First-principles data

compound & symmetry & system & method & remark & result & experiment \\
\hline
monoclinic lutetium oxyfluoride & - & - & r²SCAN & - & total (electronic + ionic) dielectric constant 9.8 & - \\
hexagonal molybdenum phosphide & - & +1.6% uniaxial deformation along [0001], cell otherwise fixed & r²SCAN & - & phonon contribution to the basal-plane electrical resistivity at 300 K 13.42 μΩ cm; phonon-induced electrical resistivity in the c direction at 300 K 9.793 μΩ cm; dimensionless electron–phonon coupling λ$_{el}$-ph 0.291; electron MFP at 300 K 10.12 nm & - \\
graphite (carbon) & P6$_3$/mmc & sheet, 2L & DFT-LDA & - & cleavage energy 0.19 J/m2 & - \\
delafossite LaCuO$_2$ & - & - & GGA-PBEsol & - & lowest Γ-point phonon frequency excluding acoustic modes (imaginary reported as negative) 114.6 cm-1; κ$_{ph}$(300 K) perpendicular to the c axis 12.51 W/(m·K) & - \\
AuCu3-type YSn$_3$ & - & - & GGA-PBE & - & calculated E$_g$ 0.00 eV & - \\
O9 Po3 W1 & P6$_3$ & - & r2SCAN+rVV10 & - & ρ 9.33 g/cc; energy relative to the most stable decomposition products 30 meV/atom; atomisation energy per atom 4.67 eV/atom & - \\
Cu4 K1 Sb2 Se2 & P4/mmm & - & r2SCAN+rVV10 & - & magnetic moment per atom 0.00 μ_B/atom & - \\
Ag1 P1 Si1 & R3m & - & r2SCAN+rVV10 & - & ρ 4.53 g/cc; atomisation energy per atom 3.88 eV/atom & - \\
NaBe2H5 & P321 & - & r²SCAN & - & calculated direct gap E$_g$^dir 6.26 eV & - \\
Zr2SnMoTe8 & P2/m & - & vdW-DF & not the ground state & electronic DOS in a window of about ±0.4 eV centered on the Fermi energy 0.537 states/eV per atom; spin polarization near E$_F$ 14.90 %; highest spin moment of any atom 0.767 μ_B & - \\
hexagonal tantalum diboride & - & - & PET-OMAD-S (machine-learned potential) & - & atomic volume 9.0 Å³ per atom & volume 8.90 Å³/atom (diffraction) \\
PbFCl-type BaFCl & - & - & GGA-PBEsol & - & elastic tensor component C$_{13}$ 38.39 GPa; elastic tensor component C$_{33}$ 67.47 GPa; elastic tensor component C$_{44}$ 20.12 GPa; Hill-averaged Poisson ratio 0.314; v$_L$ (polycrystal) 4.007 km s⁻¹; polycrystalline transverse sound velocity 2.088 km s⁻¹ & C13 31.9 GPa (sound velocities), C33 65.6 GPa (sound velocities), C44 20.4 GPa (sound velocities) \\
normal spinel magnesium orthostannate & - & - & GGA-PBEsol & without LO-TO splitting & top zone-centre optical mode 699 cm-1 & - \\
Bi5 Ga1 In4 & R3m & (0001) plane strained biaxially by +0.75% & GGA-PBE & - & strain energy E$_s$ 0.831 meV/atom; avg. in-plane stress (+ = tension) 0.428 GPa & - \\
molybdomenite (lead selenite) & - & - & r2SCAN+rVV10 & - & electron density-of-states effective mass 0.66 m₀; m*$_e$ along the lightest axis 0.47 m₀; electron effective mass in the heaviest direction 1.29 m₀; energy separation to the next conduction band at the CBM 0.61 eV; hole density-of-states effective mass 3.17 m₀; smallest principal effective mass of holes 1.17 m₀ & - \\
Ca1 Cu2 & I4/mmm & - & PET-MAD-S 1.6 (machine-learned potential) & - & atomic volume 17.9 Å³ per atom & - \\
CaZn2P2 & P-3m1 & - & GGA-PBE & - & calculated E$_g$ 0.88 eV & - \\
S1 Te1 Zn2 & P$\bar{4}$m2 & (001) plane strained biaxially by +1.5% & Stillinger-Weber (force field) & - & atomic volume 24.5 Å³ per atom & - \\
C1 N2 V1 Zr2 & P$\bar{3}$m1 & - & r²SCAN & doubtful & ρ$_{0λ}$ along c 20.66 10⁻¹⁶ Ω m² & - \\
Li1 Nb1 Ni1 O4 & C2/m & - & r2SCAN+U & - & largest atom-resolved magnetic moment 1.68 μ_B; net magnetization 0.00 T; energy of the lowest non-ferromagnetic order relative to the ferromagnetic state -12.3 meV per magnetic atom & - \\
Ti2CuSb3 & P-4m2 & - & GGA-PBE & - & shear modulus G 51 GPa; modulus of elasticity 129 GPa & - \\
thallium(III) fluoride & Fd$\bar{3}$m & - & HSE & - & calculated direct gap E$_g$^dir 3.50 eV & - \\
Ca4Mn2As2Te3 & P-3m1 & - & r²SCAN & - & atomic volume 27.3 Å³ per atom & - \\
I10 Nb9 O18 & P$\bar{1}$ & - & r2SCAN+rVV10 & - & atomic volume 20.9 Å³ per atom & - \\